Computed values

* BaSrAl2Ge2N6 (space group Pmc21, orthorhombic): HSE06 calculated band gap 3.33 eV
* VNi2Te6 (space group C2/m, monoclinic): HSE06 calculated band gap 0.00 eV
* Fe5BSi2 (space group I4/mcm, tetragonal): PBEsol calculated band gap 0.00 eV
* Y2AgGe (space group Amm2, orthorhombic): HSE03 calculated band gap 0.00 eV
* ScPSe2S2 (space group P-1, triclinic): HSE06 calculated band gap 2.08 eV
* NaSrScF6 (space group P-31c, trigonal): HSE06 calculated band gap 9.36 eV
* ordered Hg0.75Mg0.25S (space group Amm2, orthorhombic), +3.6% shear, axes [001] and [010]: HSE12 calculated band gap 1.43 eV
* Na2InVCl6 (space group P1): HSE06 calculated band gap 1.83 eV
* Zn2GaO2N (space group P63mc, hexagonal): an optimally tuned hybrid with spin-orbit coupling calculated band gap 2.95 eV
* ordered W0.5Mo0.5S2 (space group Amm2, orthorhombic): optB88-vdW calculated band gap 0.98 eV [measured: W0.5Mo0.5S2 (alloy, P63/mmc): band gap 1.4 eV (photoluminescence at ambient conditions)]
* CoNi3Si8 (space group Pm-3m): r²SCAN calculated band gap 0.00 eV
* kesterite copper magnesium tin selenide: HSE06 calculated band gap 1.10 eV
* Ruddlesden-Popper SrLa2Al2O7: r2SCAN+rVV10 calculated band gap 3.25 eV
* C6H6N4NiS2 (space group P212121, orthorhombic): HSE06 calculated band gap 3.83 eV
* Ag2PbCdF8 (space group I-4m2, tetragonal): HSE06 calculated band gap 0.81 eV
* Sr3MgCo2O6 (space group C2, monoclinic): GW (G₀W₀@r2SCAN) (remark: not the ground state) calculated band gap 1.61 eV
* Rb3Y2NpTe6 (space group C2/m, monoclinic): r2SCAN+rVV10 calculated band gap 1.06 eV
* Cd2SbAt (space group I-42d): HSE06 calculated band gap 1.02 eV
* AuInP2 (space group C2/m, monoclinic): r²SCAN calculated band gap 0.00 eV
* Y2N (space group R-3m): PBEsol+U+SOC calculated band gap 0.00 eV
* YCrO4F (space group C2/m, monoclinic): HSE06 calculated band gap 3.78 eV
* chalcopyrite lithium aluminum ditelluride: mBJ calculated band gap 3.05 eV
* barium tartrate (C4H4BaO6) (space group P212121, orthorhombic): HSE06 calculated band gap 6.42 eV
* MgSn3 (space group I4/mmm, tetragonal): MS1 calculated band gap 0.00 eV
* Tl3La2BiSe6 (space group C2/m, monoclinic): HSE06 calculated band gap 1.41 eV
* Ba4B11O20F (space group Cmc21, orthorhombic), based on the r2SCAN crystal structure: HLE17 calculated band gap 6.47 eV
* Eu3MgPt4 (space group P4/mmm): HSE06 calculated band gap 0.00 eV
* Cs3TlPb2(CO3)2AtF3 (space group P-6m2, hexagonal): HSE06 calculated band gap 3.15 eV
* β-K3AlF6 (space group I4/m): B3LYP calculated band gap 8.77 eV
* Ta2WMn (space group Fm-3m): r²SCAN calculated band gap 0.00 eV
* NaHf2Te4 (space group P2/m): r2SCAN+rVV10 calculated band gap 0.00 eV
* Ti2SnN (space group R-3m, rhombohedral): WC calculated band gap 0.00 eV